DFT results

Within r²SCAN, CrON [C2/m] is found to have a vibrational Helmholtz free energy at 50 K of 90 meV atom⁻¹, a vibrational Helmholtz free energy at 100 K of 90 meV atom⁻¹, a vibrational Helmholtz free energy at 200 K of 86 meV atom⁻¹, a vibrational Helmholtz free energy at 298 K of 77 meV atom⁻¹, a vibrational Helmholtz free energy at 600 K of 18 meV atom⁻¹ and a vibrational Helmholtz free energy at 1000 K of -112 meV atom⁻¹.
Within HISS, an ordered In0.8Ga0.2As(100) slab [I-4] (19.0 Å slab) is found to have a calculated Eg^dir of 1.461 eV. Experiment gives In0.8Ga0.2As (alloy, zinc blende, F-43m) a band gap of 0.56 eV (film, 77 K, photoluminescence).